Computed values

crystal & symmetry & case & functional & remark & result & expt. \\
\hline
Ni5RhPt6 & Immm, no. 71 & - & r2SCAN + SOC & - & anisotropy constant K 4.85 MJ/m³; E_MCA 0.81 meV per magnetic atom; magnetocrystalline anisotropy field μ₀H_A 22 T; hardness parameter κ 4.40; theoretical maximum energy product 63 kJ/m³; spin magnetization μ₀M 0.56 T & - \\
BaGaWO5 & C2/c, no. 15 & - & r2SCAN+U & - & net spin moment 0.00 μB per atom & - \\
Nb5Rh6Ga & Immm, no. 71 & - & DFT (r2SCAN) & - & ħω_p 2.70 eV; vF,rms 3.11 ×10⁵ m/s; ρ·λ 24.8 ×10⁻¹⁶ Ω m²; lowest Drude plasma frequency 2.00 eV; maximum Drude plasma frequency 3.31 eV; ρλ product along the best axis 19.0 ×10⁻¹⁶ Ω m² & - \\
Pt12NbAl17 & P-31m, no. 162 & - & PBEsol+DMFT & - & maximum dynamically screened moment of a d shell in the paramagnetic state 0.196 μ_B; largest equal-time local magnetic moment of any d shell 1.686 μ_B & - \\
KNaTcBr6 & P-31c, no. 163 & - & r2SCAN+rVV10 & - & zz component of the K electric-field-gradient tensor in its principal axis system -0.158 ×10²¹ V/m²; EFG asymmetry parameter η at the K site 0.02; unsigned quadrupole coupling constant (QCC) of K 0.231 MHz; highest pure quadrupole resonance frequency of potassium 0.115 MHz; zz component of the Na electric-field-gradient tensor in its principal axis system 0.31 ×10²¹ V/m²; EFG asymmetry parameter η at the Na site 0.01 & - \\
NiPtF6 & Fm-3m, no. 225 & - & r2SCAN+U & - & Néel point 40 K; magnetic transition temperature (MFA) 54 K; Weiss temperature -62 K; bandwidth of spin-wave excitations 15 meV; maximum spin-wave velocity 10 km/s & NiPtF6 (LiSbF6 type, R-3): Curie-Weiss temperature = 4 K \\
Tl2HfSe3 & P2_1/m, no. 11 & two-dimensional crystal, 1 monolayer & rVV10 & - & E_vac − E_VBM 4.12 eV & - \\
Na2Mn(PO4)F & P2_1/c, no. 14 & - & r2SCAN+U & - & Néel point 11 K; magnetic transition temperature (MFA) 31 K; Weiss temperature -31 K; bandwidth of spin-wave excitations 3.2 meV; maximum spin-wave velocity 1.3 km/s; lowest spin-wave speed c_min 0.52 km/s & - \\
orthorhombic FeGaO3 & - & - & r2SCAN+U & - & calculated smallest valence-to-conduction band separation at the same k-point 2.79 eV & FeGaO3 (rhombohedral, R3c): band gap = 2.26 eV (film, nanostructure, UV-vis absorption) \\
BaNbO(IO3)5 & Cc, no. 9 & - & DFT (r2SCAN) & - & O 2p PDOS per atom integrated over occupied states 4.9; band center ε_2p − E_VBM of occupied O states -2.14 eV & - \\
CaCuZn3 & Cmcm, no. 63 & - & DFT (r2SCAN) & - & unscreened Drude ħω_p 6.51 eV; minimum Drude plasma frequency over polarization directions 5.84 eV; lowest plasmon energy 11.05 eV; plasmonic quality factor −ε1/ε2 at 633 nm 1.9; solar energy absorption of an opaque layer 18 %; visible transmittance T_vis at a film thickness of 10 nm 34 % & - \\
LiSr2CuGa2Te2O12 & P-1, no. 2 & - & r2SCAN+U & - & formation energy -1.98 eV per atom & - \\
SrLa2Se4 & I-42d & - & r2SCAN and r2SCAN+rVV10 & - & largest linear electro-optic coefficient 1.08 pm/V; maximum n³r 21.8 pm/V; maximum n³r/ε with ε along the applied field 1.16 pm/V & - \\
SrCu2GeS4 & Pmn2_1, no. 31 & - & DFT (r2SCAN) & - & band center ε_3p − E_VBM of occupied S states -3.69 eV & - \\
Nb2CuCS2 & P3m1, no. 156 & -1% (11-20) biaxial strain & r2SCAN+SOC & - & DOS within ~0.2 eV of EF 0.242 states/eV per atom; E(ε) − E(0) 3.008 meV per atom; average of the two in-plane principal stresses (tension taken as positive) -3.309 GPa & - \\
Ba2C12HF & P3m1, no. 156 & - & DFT (r2SCAN) & the magnetic order is undecided & net spin moment 0.04 μB per atom & - \\